Simulation summary

According to r2SCAN-L, Na2AlGaSe4 (I-42m) has an average volume per atom of 22.9 Å^3/atom.
At the r2SCAN+rVV10 level, NaCuUTe3 (Cmcm) shows an average volume per atom of 29.1 Å^3/atom.
According to GGA-PBEsol, HoKSe2 (R-3m) has an average volume per atom of 28.0 Å^3/atom.
According to r²SCAN, Pd7 Sb3 (C2/m) has an average volume per atom of 17.1 Å^3/atom.
According to LDA, Ca3 Ge2 Hg2 Sr1 (P-4m2) has an average volume per atom of 24.3 Å^3/atom.
According to r²SCAN, Ni1 Si2 Y1 (R-3m) has an average volume per atom of 16.4 Å^3/atom.
According to HSE, Al1 In1 Pt2 Ta2 (P-4m2) has an average volume per atom of 19.1 Å^3/atom.
At the GGA-PBEsol level, α-Ga2O3 (-3.6% (10-10) biaxial strain) shows an average volume per atom of 9.3 Å^3/atom. In the lab, unstrained Ga2O3 (C2/m) shows a volume of 10.44 Å³/atom (273 K, diffraction).
According to PET-OMat-S (machine-learned potential), VW2CN2 (C2) (at 5 GPa) has an average volume per atom of 9.8 Å^3/atom.
At the r²SCAN level, Zr4PbC2Se (P-6m2) shows an average volume per atom of 17.6 Å^3/atom.
According to GGA-PBEsol, Ag3 Pt1 (Pm-3m) has an average volume per atom of 16.1 Å^3/atom.
At the PET-OMAD-S (machine-learned potential) level, S3 V2 (R-3c) shows an average volume per atom of 14.9 Å^3/atom.
According to r2SCAN+U, As1 Cu1 K1 O4 (I-4) has an average volume per atom of 16.0 Å^3/atom.
At the PET-MAD-S 1.6 (machine-learned potential) level, Ti2TaW5 (P42/mmc) shows an average volume per atom of 16.2 Å^3/atom.
According to HSE06+D3, γ-CuBr (F-43m) has an average volume per atom of 22.2 Å^3/atom. As measured, it has a volume of 23.09 Å³/atom (diffraction).
According to r2SCAN+U, Mn1 O7 P2 (P2_1) has an average volume per atom of 11.9 Å^3/atom.